Hf2MoVN2 (Pm) by LDA → density of states within about 0.2 eV of the Fermi level 0.597 states/eV per atom
TlBiCoF6 (P3) by r2SCAN+U → volume 16.8 Å³/atom
NaVN2 (I-42d), (116) surface plane by r²SCAN (remark: may be polar) → surface energy 1.57 J/m2
WO(P2O7) (C2/m), V_O, 8j site at (0.11, 0.26, 0.11) by r2SCAN+rVV10 with HSE06 band edges (remark: further charges may be stable) → transition level above valence band (+2/+1) 2.25 eV, transition level below conduction band (+2/+1) 1.35 eV
amorphous SiN:H (38 at.% Si, 27 at.% N and 35 at.% H, ρ = 2.098 g/cm³) by r2SCAN+rVV10 (remark: a learned potential made the glass; this method failed its lab check; its conductivities tend to be low) → Allen-Feldman thermal conductivity (600 K) 0.792 W/(m K)
Au3Cu (I4/mmm) by MS1 → density of states within about 0.2 eV of the Fermi level 0.258 states/eV per atom, mean Fermi velocity 11.55 10⁵ m/s
Sc3SbPO (P21/m) by r²SCAN → electrons per atom (filled shells, P 3p) 4.1, band centre from the Fermi level (filled shells, P 3p) -3.39 eV, electrons per atom (filled shells, O 2p) 4.9, band centre from the Fermi level (filled shells, O 2p) -6.09 eV
SrSi7N10 (Pc) by r²SCAN → rms displacement at 298 K (N, a) 0.070 Å, rms displacement at 298 K (N, b) 0.069 Å, rms displacement at 298 K (N, c) 0.069 Å
ordered LaPd2In0.5Ga1.5 (P-4m2) by r²SCAN → shear modulus 16.0 GPa, Young's modulus 45.7 GPa, Poisson ratio 0.43, density 8.37 g/cm³, hydrostatic bulk modulus 102 GPa, universal anisotropy index 2.4
interface between Au (111) and MgCO3 (10−14) (calcite type) by r2SCAN+rVV10 → spacing 2.67 Å
Ca2SnGeSe4 (P2/m) by LDA → volume 24.5 Å³/atom
CaLa2Ni2 (P4/mbm) by r²SCAN → mean Bader charge (La) 0.98 e, mean Bader charge (Ni) -1.41 e
tungsten (W) (Pm-3n), uniaxial ε_[110] = -1.5%, ε⊥ = 0 by r²SCAN → energy relative to the unstrained cell 5.998 meV/atom, uniaxial stress, positive in tension -7.968 GPa
SrCuW2O8 (P-1) by r²SCAN → distance to the next valence band of its spin 0.22 eV
La2AlP3 (Pnma) by r²SCAN → volume 23.5 Å³/atom
Pd2Zn (Pnma) by r²SCAN → plasma energy 4.6 eV, root mean square Fermi speed 0.72 ×10⁶ m/s, coupling weighted logarithmic mean phonon energy 13 meV, coupling weighted root mean square phonon energy 16 meV, lambda times mean square phonon energy 29 meV², phonon energy below which half of lambda lies 13 meV
La2AlN3 (C2/c) by r²SCAN → rms displacement at 298 K (N, a) 0.092 Å, rms displacement at 298 K (N, b) 0.084 Å, rms displacement at 298 K (N, c) 0.079 Å
Mg2Mn3O8 (C2/m) by r2SCAN+U → energy above hull 6 meV/atom, density 4.31 g/cm³
As2S2Se (R3m), +1% biaxial strain in the (0001) plane, other dimensions held by HSE06+D3 → calculated band gap 1.11 eV; vs lab value: unstrained As2S2Se (amorphous): optical gap 1.79 eV (298 K, photon energy where absorption coefficient is about 8 cm-1, optical transmission)
MgV2O2F6 (P1) by r2SCAN+U shifted to the HSE06 gap → refractive index at long wavelengths 1.71, electronic permittivity 2.93, refractive index at 589 nm 1.77, birefringence at long wavelengths 0.319, birefringence at 589 nm 0.395, Abbe number 14
Yb2Si2O7 (C2/m) by r²SCAN → calculated least direct gap slope with log volume -1.06 eV, log moment slope with log volume -0.06, hydrostatic bulk modulus 154 GPa; vs lab value: bulk modulus 141 GPa
La4Zn3Ga (R-3m) by r²SCAN → volume 26.5 Å³/atom
AgCuCdCl4 (Imma) by HSE06 → calculated least direct gap 2.11 eV, calculated band gap with spin-orbit coupling 2.10 eV
ZnCoF5 (P-1) by r2SCAN+U → field gradient Vzz (Zn) 3.17 ×10²¹ V/m², field gradient's asymmetry (Zn) 0.29, quadrupole coupling size (Zn) 9.34 MHz, highest NQR line (Zn) 2.76 MHz
BaSrAs2 (P-62m) by r2SCAN+rVV10 → volume 33.3 Å³/atom
Li4PbSnO6 (C2) by r²SCAN → electrons per atom (filled shells, Sn 5p) 0.9, band centre from the valence band top (filled shells, Sn 5p) -3.20 eV, electrons per atom (filled shells, O 2p) 5.1, band centre from the valence band top (filled shells, O 2p) -1.59 eV
α-tungsten monoboride (I41/amd) by r²SCAN → vibrational free energy (50 K) 68 meV/atom, vibrational free energy (100 K) 67 meV/atom, vibrational free energy (200 K) 57 meV/atom, vibrational free energy (298 K) 41 meV/atom, vibrational free energy (600 K) -46 meV/atom, vibrational free energy (1000 K) -216 meV/atom
KY(SeO3)2 (Pnma), (001) surface, ending in 2 O over Se and Y, from the bulk band edges by HSE06 → surface electron affinity 1.29 eV
SbP5 (Cm) by r2SCAN+rVV10 → electron mass within layers 0.66 m_e, electron density of states mass 0.75 m_e, effective density of conduction states at 300 K 1.6e+19 per cm³, distance to the next conduction band 0.55 eV, hole mass 1.2 m_e, hole mass within layers 1.4 m_e
K2TiF5 (Pnma), (001) surface plane, K termination above 2 F, K and 2 F by r2SCAN+U → surface energy 0.26 J/m2
YMnO3 (P63cm), double counting: following, bands: pbesol, kelvin: 600 by PBEsol+DMFT at 600 K with no U on the anions → magnetic ions' share of the states at the poorer edge of the gap by DMFT, taken as 0 if there is no gap or a wide band sets it 55 %
Na4ScRh3O8 (R-3m) by HSE06 → calculated band gap 3.16 eV